Calculated properties

crystal & symmetry & case & method & remark & result & experimental value \\
\hline
tetragonal BaMgCu5P2 & P4/mmm & using the BaMgNi5P2 cell parameters & optPBE-vdW & doubtful & near-Fermi-level density of states (DOS, window half-width ≈ 0.2 eV) 0.240 states/eV per atom & - \\
cubic Rb2RuBr6 & Fm-3m & - & r²SCAN+rVV10 & - & conduction-band density-of-states effective mass 2.0 mₑ; N_C (300 K) 7.2e+19 cm^-3; separation between the lowest conduction band and the next one of the same spin 0.00 eV; energy separation to the opposite-spin conduction band minimum 0.88 eV; effective mass of a hole (m*_h) 3.3 mₑ; hole density-of-states effective mass 5.6 mₑ & - \\
orthorhombic RbTlPdBr4 & Pmmm & - & r²SCAN+rVV10 & - & d_NN(Pd–Br) 2.46 angstrom; d_NN(Tl–Br) 3.40 angstrom; d_NN(Rb–Br) 3.45 angstrom & - \\
orthorhombic La2RuC4 & Ibam & - & DFT (r2SCAN) & - & density 6.40 g/cm3; E_compound − E_competing phases 19 meV/atom; E_coh 6.67 eV atom⁻¹; density of states at the Fermi energy 0.15 per eV per atom & - \\
YAlC & Cmcm & - & r²SCAN, for the best-conducting or the mean polarisation & above a zero of ε1 at 1.11 eV that is too damped to count & lowest plasmon energy for the electric field along the most conductive direction or averaged over directions 16.75 eV & - \\
monoclinic CsBi4Te6 & C2/m & biaxial ε_∥ = -1%, (100) plane & DFT-PBEsol & doubtful: the gap is so narrow that the bands may be inverted & hole eff. mass (directional harmonic avg.) 0.100 mₑ & - \\
Ba7Ru4O15Cl2 & R-3m & - & DFT (r2SCAN) & - & shear modulus G 28.7 GPa; Young's modulus of elasticity 75.6 GPa; Poisson's ratio σ 0.32; density 5.51 g/cm3; inverse volume compressibility 68.7 GPa; universal elastic anisotropy (A_U) 1.4 & - \\
monoclinic BaCa2Sr3F6 & C2/m & - & DFT (r2SCAN) & - & density 3.390 g/cm3; average nearest-neighbor distance 2.471 angstrom; cell parameter a 7.156 angstrom; unit-cell edge length b 12.41 angstrom; c-axis lattice parameter 6.977 angstrom; angle between the a and c axes of the conventional cell 109.9 deg & - \\
orthorhombic CsGdSiS4 & P2_12_12_1 & (001) surface, Cs termination above S & r²SCAN+rVV10 & - & sphere-integrated magnetic moment of the topmost gadolinium atoms 6.98 μB & - \\
sulvanite-type Cu3TaS4 & P-43m & - & DFT (r2SCAN) & - & calculated electronic band gap 2.1 eV & optical gap 2.7 eV (at an unstated temperature, by optical absorption) \\
rhombohedral Rb4Tb3NpS8 & R-3m & - & r²SCAN+rVV10 & - & size of the spin moment μ_S per neptunium atom with spin-orbit interaction, neglecting 4f moments 3.51 μB; total spin magnetization (SOC included, 4f moments excluded) 3.87 μB per formula unit & - \\
monoclinic Y2(CN2)3 & C2/m & - & DFT (r2SCAN) & - & calculated lowest direct bandgap 2.97 eV & - \\
hexagonal LuCo3B2 & P6/mmm & - & AM05 & - & volume per atom 10 Å³/atom & volume 10.77 Å³/atom (diffraction) \\
trigonal Ti6O & P-31c & (0001) surface & DFT (r2SCAN) & - & surface energy σ 2.1 J/m² & - \\
monoclinic Ho2Si4CN6 & P2_1/c & Sm_{Ho} defect, crystallographic site 4e at (0.17, 0.07, 0.91), synthesis conditions most favoring the defect & r²SCAN with HSE06 band edges & Its formation energy is below zero at every Fermi level, so either the crystal takes up this defect in bulk, or a competing phase that would limit it isn't listed & midgap formation energy -0.19 eV & - \\
monoclinic KPr(SeO4)2 & P2_1/c & - & DFT (r2SCAN) & - & per-axis rms displacement of K atoms from equilibrium at 0 K 0.063 angstrom; per-axis rms displacement of Pr atoms from equilibrium at 0 K 0.034 angstrom; per-axis rms displacement of Se atoms from equilibrium at 0 K 0.037 angstrom; per-axis rms displacement of O atoms from equilibrium at 0 K 0.065 angstrom & - \\
film of tetragonal VNi3 (112) on monoclinic Cu2GeSe3 (010) & - & - & r²SCAN+rVV10 & this method failed a lab check: work of separation & ideal work of separation 2.48 J/m² & - \\
tetragonal Mo8Ru & I4/mmm & (110) surface, 19.8 Å thick & DFT (r2SCAN) & - & average nearest-neighbor distance 2.666 angstrom; extent of the slab's atomic coordinates along the surface normal 17.73 angstrom; minimum distance between any two atoms 2.589 angstrom & - \\
monoclinic La3Cu4Zn7 & C2/m & - & DFT (r2SCAN) & - & mean Bader effective charge Q_B of La 1.40 e; mean Bader effective charge Q_B of Cu -0.59 e; mean Bader effective charge Q_B of Zn -0.26 e & - \\
orthorhombic Sc4CO & Imma & - & DFT (r2SCAN) & - & shear modulus G 60.7 GPa; Young's modulus of elasticity 152 GPa; Poisson's ratio σ 0.25; density 3.52 g/cm3; inverse volume compressibility 102 GPa; universal elastic anisotropy (A_U) 0.84 & - \\
rhombohedral Ba2AuN & R-3m & - & r²SCAN+rVV10 & - & square root of the c-axis mean-square displacement (MSD) of Ba at 298 K 0.151 angstrom; rms thermal displacement of Ba atoms normal to the c axis at 298 K 0.122 angstrom; square root of the c-axis mean-square displacement (MSD) of Au at 298 K 0.117 angstrom; rms thermal displacement of Au atoms normal to the c axis at 298 K 0.268 angstrom; square root of the c-axis mean-square displacement (MSD) of N at 298 K 0.173 angstrom; rms thermal displacement of N atoms normal to the c axis at 298 K 0.130 angstrom & - \\
monoclinic SrBiSe3 & C2/m & - & hybrid DFT (HSE06) & without LO-TO splitting & ω_max(Γ) 243 cm^-1 & - \\
monoclinic Cs2CrU2S6 & C2/m & - & r²SCAN+rVV10 & - & bandgap calculated with spin–orbit coupling (SOC) 0.00 eV & - \\
monoclinic Y6AuTe5 & C2/m & - & r²SCAN+rVV10 & - & occupation n_4d per Y atom 2.2; Y 4d-band center vs. E_F (occupied states) -2.99 eV; occupation n_5d per Au atom 9.4; Au 5d-band center vs. E_F (occupied states) -5.36 eV; occupation n_5s per Te atom 1.6; Te 5s-band center vs. E_F (occupied states) -12.68 eV & - \\